DFT results

We ran r2SCAN meta-GGA on Cu1 Pt5 (P-62m, hexagonal) (+3.6% shear strain between [0001] and [1-100]) and found that its D(E) averaged from about 0.2 eV below to about 0.2 eV above E_F is 1.556 states/eV per atom, its E(ε) − E(0) is 2.212 meV atom⁻¹ and its shearing stress is 1.310 GPa. When the hexagonal Nb4AlC3(0001)/rhombohedral RbDyO2(0001) interface is calculated with r2SCAN+rVV10, the minimum distance across the interface d_min is 3.88 Å and the interface dipole Δ is 3.14 eV. When S on Hg's site in MgHg2S3 (Cmc21) is calculated with r2SCAN+rVV10 with HSE06 band edges (remark: further charges may be stable), the trap level E_t − E_v (2+/1+) is 0.63 eV, the trap depth E_c − E_t (2+/1+) is 1.12 eV, the trap level E_t − E_v (1+/0) is 0.69 eV, the trap depth E_c − E_t (1+/0) is 1.07 eV, the trap level E_t − E_v (0/2-) is 1.27 eV and the trap depth E_c − E_t (0/2-) is 0.49 eV. We ran r2SCAN meta-GGA on Fe4 Ga9 Sc11 (Cmmm, orthorhombic) and found that its N(E_F) is 0.39 per eV per atom. We ran r2SCAN meta-GGA on Cd1 O10 Si2 Zn4 (C2221, orthorhombic) and found that its ρ is 4.47 g cm⁻³, its decomposition energy (negative if stable) is 124 meV atom⁻¹ and its cohesive energy is 4.52 eV atom⁻¹. When the rhombohedral MgPdF6(0001)/rhombohedral Al2O3(0001) interface, lattice match 2 is calculated with r2SCAN+rVV10, the work of separation W_sep is 1.78 J/m2, the minimum distance across the interface d_min is 1.95 Å and the interface dipole Δ is 1.95 eV. We ran r2SCAN-L on ThBi (Pm-3m) (remark: doubtful: it includes the strain energy of another functional's geometry) and found that its energy relative to the ordered R-3m structure is -327.1 meV atom⁻¹. We ran mBJ on Ge2 La1 Nb1 O8 (I-4m2, tetragonal) (remark: doubtful) and found that its electron band mass is 4.56 mₑ. When Ca2 Li1 Pa1 Te4 (P2/m, monoclinic) is calculated with r2SCAN+rVV10, the Fermi-level density of states g(E_F) in the presence of SOC is 0.32 per eV per atom. When P1 Si1 (R3m, rhombohedral) is calculated with GW (G0W0 from r2SCAN), the calculated min. direct gap is 2.806 eV. Measurements on P1 Si1 (Cmc21) find a band gap of 1.71 eV. When HfTi2Te4 (C2/m) is calculated with r2SCAN+rVV10, the Ti quadrupolar coupling magnitude is 16.9 MHz and the maximum titanium nuclear quadrupole resonance (NQR) frequency is 3.56 MHz. When C14H16N2NiO6 (P21/c, monoclinic) is calculated with r2SCAN+rVV10, the Ni quadrupolar coupling magnitude is 24.0 MHz and the maximum nickel nuclear quadrupole resonance (NQR) frequency is 13.5 MHz. We ran r2SCAN meta-GGA on Al3 Ga3 In1 P7 (R3m, rhombohedral) and found that its softest optical mode frequency at q = 0 (negative if unstable) is 44.38 cm⁻¹ and its c-axis lattice thermal conductivity at 300 K is 17.10 W/m·K. When C6 Cs2 Fe1 Mn1 N6 (Fm-3m, cubic) is calculated with r2SCAN meta-GGA, the electric field gradient asymmetry η at the nitrogen nucleus is 0.00, the N quadrupolar coupling magnitude is 2.85 MHz and the maximum nitrogen nuclear quadrupole resonance (NQR) frequency is 2.14 MHz. We ran r2SCAN meta-GGA on the HfZn2/6H-SiC(0001) interface and found that its interfacial energy is 0.82 J/m2. We ran r2SCAN+rVV10 on amorphous In71Sn18Mg6Ga5 oxide (remark: a learned potential made the glass) and found that its mass density is 6.689 g cm⁻³, its Young's modulus E is 115.986 GPa, its average cation coordination number is 5.678, its average bond length is 2.128 Å and its formation energy per atom (E_form) is -1.853 eV atom⁻¹.